MgGa2Te4 (Pc, No. 7) | HSE06 | theoretical least direct gap 2.32 eV
TiNb3O6 (R-3, No. 148), sulfur on the oxygen site (S_{O}), 18f site at (0.03, 0.21, 0.67), most favorable growth conditions for the defect | r²SCAN with HSE06 band edges | formation energy with Fermi level in mid gap 1.68 eV
In2ZrC (P63/mmc, No. 194) | BEEF-vdW (remark: without LO-TO splitting) | top optical phonon 375 cm-1
LaGa2Al4 (Cmmm, No. 65) | r²SCAN | lattice constant a 4.257 Å | lattice constant b 14.87 Å | lattice constant c 4.249 Å | density 4.771 g/cm³ | mean distance to the nearest neighbour 2.689 Å | shortest distance between two atoms 2.522 Å
FeNi3 (Imm2, No. 44) | r²SCAN (remark: metallic, and in good metals electrons carry most of the heat) | bulk over shear modulus 2.65 | longitudinal sound speed 5.92 km/s | transverse sound speed 2.97 km/s | mean sound speed 3.33 km/s | Debye temperature 447 K | minimum lattice thermal conductivity 1.3 W/(m K); vs experimental value: FeNi3 (phase not stated): Debye temperature = 400 K (calorimetric, approximate value, specific heat)
tetragonal SrTiO3 (I4/mcm), +2.4% shear strain between [110] and [001] | HSE06 | lowest optical phonon at the zone centre (negative if imaginary) -119.1 cm⁻¹
ZrPd2Ag (I4/mmm, No. 139) | HSE06 | density of states within about 0.2 eV of the Fermi level 0.332 states/eV per atom | mean Fermi velocity 6.214 10⁵ m/s
skippenite (Bi2TeSe2) (R-3m, No. 166) | optB86b-vdW | barrier to sliding 4.42 meV/Å² | barrier to sliding, at the harder gap if there are two 4.42 meV/Å²
gray As (R-3m) | r²SCAN+rVV10 | field gradient Vzz (As) -6.71 ×10²¹ V/m² | field gradient's asymmetry (As) 0.00 | quadrupole coupling size (As) 50.5 MHz | highest NQR line (As) 25.2 MHz; vs experimental value: quadrupole coupling = 45.444 MHz (for As, for ⁷⁵As, at 298 K, by nuclear quadrupole resonance, on a polycrystal), NQR frequency = 22.72 MHz (for As, for ⁷⁵As, at room temperature, by pulsed nuclear quadrupole resonance, on a powder)
Sc2SO5 (P1, No. 1), at 5 GPa | HSE06+BSE | binding energy of the lowest direct exciton 0.947 eV | energy of the lowest bright exciton 4.457 eV | refractive index at 589 nm with excitons 2.031
Y3CrN5 (P4/nmm, No. 129), spin-unpolarized | r²SCAN | volume 14.4 Å³/atom
Ca2Al2Sn2O9 (Pbcn, No. 60) | r²SCAN | static permittivity 9.5